Measured properties

formula, source, unit cell volume [Å³]
"Ba4LiNb3O12 (P63mc, Z = 2, diffraction)", measured, 556.3
"ErPS4 (I41/acd, 96 atoms per cell, diffraction)", measured, 2133
"Dy2Hf2Mo7O28 (C2/c, Z = 4, diffraction)", measured, 2566
"CsNdZnTe3 (Cmcm, 24 atoms per cell, 153 K, diffraction)", measured, 883.9
"CH6O5N8 (P21/m, 40 atoms per cell, 100 K, diffraction)", measured, 397.8
"Co (hcp, P63/mmc, 2 atoms per cell, 298 K)", measured, 22.16
"CaVO3 (cubic perovskite, Pm-3m, 5 atoms per cell)", measured, 53.16
"LuSi2Ru2 (I4/mmm, 10 atoms per cell, diffraction)", measured, 161.1
"TiAu (P4/nmm, Z = 2)", measured, 67.04
"FeAg3(CN)6 (P-31m, 16 atoms per cell, x-ray powder diffraction)", measured, 307.3
"BaFeSi4O10 (P4/ncc, Z = 4, diffraction)", measured, 908.3
"Ca3GeO (Imma, 20 atoms per cell, powder X-ray diffraction)", measured, 422.9
"Cu5H12C6N10 (P21/c, 66 atoms per cell, 295 K, diffraction)", measured, 756.6
"CaPd2 (Fd-3m, 24 atoms per cell, powder X-ray diffraction)", measured, 448
"Cu2MnSn (Cu2AlMn type (L21), Fm-3m, 16 atoms per cell, high-temperature phase)", measured, 233.9
"SrMn2As2 (trigonal CaAl2Si2-type, P-3m1, Z = 1, 300 K, hexagonal setting, powder XRD Rietveld)", measured, 116.7